DFT (r2SCAN) run on monoclinic Zn2Cu5Ni2 in Cm, monoclinic finished: plasma energy ħω_p = 6.42 eV, root mean square (RMS) electron velocity on the Fermi surface = 7.12 ×10⁵ m/s, ρ·λ = 8.74 ×10⁻¹⁶ Ω m², minimum plasma energy ħω_p = 5.35 eV, ωp,max = 7.13 eV, resistivity scaling figure of merit ρλ for the best axis = 7.34 ×10⁻¹⁶ Ω m²
HISS+SOC run on chalcopyrite CuGaS2 in I-42d, -2% uniaxial strain along [110] finished: volume per atom = 19 Å3/atom [experiment: unstrained CuGaS2 (I-42d): volume 18.72 Å³/atom (diffraction)]
DFT (r2SCAN) run on tetragonal Zn2BaSi2 in I4/mmm, tetragonal finished: Bader partial charge averaged over Ba sites = 1.22 e, Bader partial charge averaged over Zn sites = 0.09 e, Bader partial charge averaged over Si sites = -0.70 e
DFT (PBEsol) run on orthorhombic PtNiCo4 in Pmn2_1, orthorhombic, (2,2) superlattice finished: calculated band gap Eg = 0.0 eV
r2SCAN+rVV10 run on hexagonal CuRbCl3 in P6_3/mmc, hexagonal finished: calculated band gap Eg = 0.0 eV
r2SCAN+rVV10 run on monoclinic NpGaCs2Br6 in C2/m, monoclinic finished: mh* along b = 1.8 m_e, m* of holes at 9° from the c-axis = 1.8 m_e, valence-band hole effective mass at an angle of 9° to the reciprocal axis a* = 7.0 m_e
DFT (PBEsol) run on monoclinic Cu2RbCs3P2 in Pm, monoclinic, (100) plane strained biaxially by -3.6% finished: frequency of the lowest Γ-point optical mode (negative values denote imaginary frequencies) = 42.64 cm^-1
HSE06+D3(BJ) run on YHCl2 in P63/mmc finished: calculated min. direct gap = 5.335 eV, hole effective mass mh* harmonically averaged over directions = 1.446 m_e
DFT (r2SCAN) run on tetragonal GaCo4 in I4/m, tetragonal, -3.6% biaxial strain in (001), no Poisson relaxation finished: electronic DOS in a window of about ±0.2 eV centered on the Fermi energy = 0.677 states/eV per atom, spin polarization near the Fermi level = -55.68 %, maximum local spin moment = 1.702 μB
r2SCAN+U+rVV10 run on orthorhombic CuN2O6 in Pmc2_1, orthorhombic finished: ρ = 2.59 g/cm³, decomposition energy (negative if stable) = 15 meV per atom
r2SCAN+D3(BJ) run on trigonal Hg2Cd2SSe3 in P3m1, trigonal finished: volume per atom = 28 Å3/atom
PET-OMat-S (machine-learned potential) run on LiTlC in F-43m finished: frequency of the lowest Γ-point optical mode (negative values denote imaginary frequencies) = 308.4 cm^-1